According to r2SCAN, MgLuNO [#123] has an entropy S at T = 298.15 K of 87.76 J/(mol K).
According to r2SCAN, delafossite PtCoO2 has an entropy S at T = 298.15 K of 66.48 J/(mol K).
At the PET-OMAD-S (machine-learned potential) level, TlSiP [R3m] shows an entropy S at T = 298.15 K of 97.62 J/(mol K).
At the r2SCAN level, MgAs2O6 [P-31m] shows an entropy S at T = 298.15 K of 119.43 J/(mol K).
At the PET-OMAD-S (machine-learned potential) level, AuAg [#166] shows an entropy S at T = 298.15 K of 88.18 J/(mol K).
At the PBEsol level, β-tellurium trioxide (TeO3) (P = 4 GPa) shows an entropy S at T = 298.15 K of 64.04 J/(mol K). Experimentally, TeO3 (R-3c) at ambient pressure has a standard entropy of 63.48 J/(mol K) (298 K).
At the r2SCAN level, TlAlPAs [#160] shows an entropy S at T = 298.15 K of 128.40 J/(mol K).
According to r2SCAN, Ti2TaBi [#123] has an entropy S at T = 298.15 K of 137.96 J/(mol K).
According to PBEsol, trigonal barium disilicide (BaSi2) (P = 1 GPa) has an entropy S at T = 298.15 K of 94.65 J/(mol K).
According to PBEsol, CuSiPS [#160] has an entropy S at T = 298.15 K of 96.04 J/(mol K).
According to PBEsol, α-nickel(II) sulfide (NiS) [#194] has an entropy S at T = 298.15 K of 62.20 J/(mol K). Measurements on NiS (R3m) find a standard entropy of 53 J/(mol K) (298.15 K, evaluated compilation).
At the r2SCAN level, B3PAsSb [#156] shows an entropy S at T = 298.15 K of 92.40 J/(mol K).
At the PET-OMAD-S (machine-learned potential) level, theta-Al2Cu shows an entropy S at T = 298.15 K of 87.72 J/(mol K).
According to PBEsol, Be5Ti [#191] has an entropy S at T = 298.15 K of 70.56 J/(mol K).
At the PET-OMAD-S (machine-learned potential) level, CaMgTe2 [#166] shows an entropy S at T = 298.15 K of 158.84 J/(mol K).
According to PET-OMAD-S (machine-learned potential), WGeSi [#107] has an entropy S at T = 298.15 K of 79.38 J/(mol K).
According to r2SCAN, BaMg2Sb2 [#139] has an entropy S at T = 298.15 K of 203.55 J/(mol K).
At the PET-OMAD-S (machine-learned potential) level, PtCu3 [#194] shows an entropy S at T = 298.15 K of 138.24 J/(mol K).
At the PBEsol level, SrBe2PAs [#107] shows an entropy S at T = 298.15 K of 129.60 J/(mol K).
At the PET-OMAD-S (machine-learned potential) level, SrMg2Bi2 [#164] shows an entropy S at T = 298.15 K of 212.25 J/(mol K).
According to PET-OMAD-S (machine-learned potential), O3-NaScO2 [#166] has an entropy S at T = 298.15 K of 74.00 J/(mol K).
At the r2SCAN level, HfZrCO [P4/mmm] shows an entropy S at T = 298.15 K of 93.76 J/(mol K).
At the PET-OMAD-S (machine-learned potential) level, SrZn2N2 [#164] shows an entropy S at T = 298.15 K of 124.50 J/(mol K).
According to PBEsol, AlB2 [P6/mmm] has an entropy S at T = 298.15 K of 35.85 J/(mol K). Experiment gives it a standard entropy of 34.73 J/(mol K) (298.15 K).
According to PET-OMAD-S (machine-learned potential), LaAlSi [#109] has an entropy S at T = 298.15 K of 94.80 J/(mol K).
At the r2SCAN level, RuTi2 [I4/mmm] shows an entropy S at T = 298.15 K of 82.53 J/(mol K).
At the PET-OMAD-S (machine-learned potential) level, CaAg2Se2 [#164] shows an entropy S at T = 298.15 K of 220.70 J/(mol K).
At the PET-OMAD-S (machine-learned potential) level, wurtzite ZnSe [P63mc] (at 1 GPa) shows an entropy S at T = 298.15 K of 72.24 J/(mol K). In experiments on ZnSe (α, F-43m) at ambient pressure, the standard entropy is 71.94 J/(mol K) (298.15 K, third law, selected value, low-temperature heat capacity).
At the r2SCAN level, barium telluride (BaTe) [#194] shows an entropy S at T = 298.15 K of 100.80 J/(mol K). Experimentally, BaTe (Fm-3m) has a standard entropy of 99.6 J/(mol K) (298 K).
According to PBEsol, ZrAl2Ga [#139] has an entropy S at T = 298.15 K of 114.04 J/(mol K).
According to PBEsol, Ca4P2O [I4/mmm] has an entropy S at T = 298.15 K of 208.18 J/(mol K).
According to PBEsol, MgLaCuP2 [P3m1] has an entropy S at T = 298.15 K of 152.15 J/(mol K).